DFT results

[r2SCAN+U] AlCoAg2F7 (P-1): energy of formation = -2.5 eV per atom
[r2SCAN] BaB5O4 (Pmn2_1): bulk modulus = 149 GPa
[r2SCAN] Co4ScBaP4 (P4/mmm): log moment slope with log volume = 2.72, hydrostatic bulk modulus = 110 GPa
[r2SCAN+U+rVV10] KGe2VCl8 (P-1): electron mass (at 10° from [1−10]) = 5.8 m_e, electron mass (at 3° from [111]) = 9.2 m_e, electron mass (at 16° from [11−1]) = 30 m_e
[r2SCAN] SnAgMg14 (P4/mmm): interband ε2 (0.5 eV) = 184, interband ε2 (0.75 eV) = 96, interband ε2 (1 eV) = 58, interband ε2 (1.25 eV) = 34, interband ε2 (1.5 eV) = 24, interband ε2 (2 eV) = 12
[r2SCAN+rVV10] MnH2C6O4S (C2/c): mean on site force constant (Mn) = 150 N/m, mean on site force constant (H) = 226 N/m, mean on site force constant (C) = 762 N/m, mean on site force constant (O) = 404 N/m, mean on site force constant (S) = 339 N/m
[dielectric-dependent PBE0] a-Hf0.6Ta0.4O2.2 deposited on GaN (remark: a learned potential made the glass): computed insulator gap = 5.909 eV
[r2SCAN with spin–orbit coupling] Nb6FeCo (Pm-3): orbital moments (spins along a, Co) = 0.075 μB, orbital moments (spins along a, Fe) = 0.051 μB
[r2SCAN+rVV10] MgGeBr4 (R-3m): distance to the next valence band = 1.17 eV
[r2SCAN] CoSc3Ge3 (C2/m): states at the Fermi level per eV per atom of its element (Sc 3d) = 0.56, states at the Fermi level per eV per atom of its element (Co 3d) = 0.65, states at the Fermi level per eV per atom of its element (Ge 4s) = 0.010, states at the Fermi level per eV per atom of its element (Ge 4p) = 0.18
[r2SCAN with HSE06 band edges] brookite TiO2, titanium vacancy: zero phonon line (electron capture at charge +1) = 2.41 eV, relaxation energy (electron capture at charge +1) = 1.58 eV, mean phonon energy (electron capture at charge +1) = 69 meV, classical barrier to nonradiative capture (electron capture at charge +1) = 0.11 eV
[r2SCAN+U+rVV10] MnAgNaCl6 (C2): electron density of states mass = 14 m_e, effective density of conduction states at 300 K = 1.3e+21 per cm³, distance to the next conduction band of its spin = 0.00 eV, hole mass = 8.9 m_e, hole density of states mass = 8.4 m_e, effective density of valence states at 300 K = 6.1e+20 per cm³
[r2SCAN+U+rVV10] Tl3VBr6 (P21/c): site moments (V) = 1.86 μB
[r2SCAN with spin–orbit coupling] alpha-MgSO4, conduction-band electrons: Seebeck coefficient at 300 K (doping 1e+18 per cm³) = -404 μV/K, Seebeck coefficient at 300 K (doping 1e+19 per cm³) = -213 μV/K, Seebeck coefficient at 300 K (doping 1e+20 per cm³) = -68 μV/K
[PET-OMat-S (machine-learned potential)] Cu3SbS2Te2 (Cmm2): energy of formation = 0.0 eV per atom
[r2SCAN+U+rVV10] Mo3SCl7 (Cm): energy above hull = 16 meV/atom, density = 3.63 g/cm³
[PBEsol] TaMo2 (Fd-3m), on the lattice of TaV2: density of states within about 0.2 eV of the Fermi level = 1.107 states/eV per atom, shear modulus (Hill average) = 68.17 GPa, Young's modulus (Hill average) = 193.8 GPa, elastic constant C11 = 477.6 GPa, elastic constant C12 = 374.8 GPa, elastic constant C44 = 82.33 GPa
[PBEsol+DMFT at 600 K with no U on the anions and a fixed double counting] NiAlS2 (I212121), double counting: fixed, bands: pbesol, kelvin: 600: magnetic ions' share of the states at the poorer edge of the gap by DMFT, taken as 0 if there is no gap or a wide band sets it = 56 %
[HSE06] IrY3Na3O8 (R-3m): computed least direct gap = 1.73 eV
[r2SCAN] Er2(CO3)3 (I213): electron density of states mass = 11 m_e, effective density of conduction states at 300 K = 8.8e+20 per cm³, distance to the next conduction band = 0.00 eV
[r2SCAN+U+rVV10 shifted to the HSE06 gap] NiCsCl3 (P6_3/mmc): refractive index at 589 nm (across c) = 1.80, refractive index at 589 nm (along c) = 1.83 [experiment: refractive index 1.711 (at 589 nm, in the basal plane, grain immersion in white light), refractive index 1.812 (at 589 nm, along c, grain immersion in white light)]
[LDA] ordered Sc0.5In0.25Al0.25N (C2/m) (remark: doubtful): mean electron mass = 0.60 electron masses
[r2SCAN] Mg2CuIn3 (Cmcm): states at the Fermi level per eV per atom of its element (Cu 3d) = 0.071, states at the Fermi level per eV per atom of its element (In 5s) = 0.088, states at the Fermi level per eV per atom of its element (In 5p) = 0.39
[r2SCAN+rVV10 shifted to the HSE06 gap] ordered Cs1.5K0.5NpSe3 (C2/m): refractive index at 589 nm (at 20° from c) = 2.36, refractive index at 589 nm (at 17° from b) = 2.46, refractive index at 589 nm (nearly perpendicular to the bc plane) = 2.83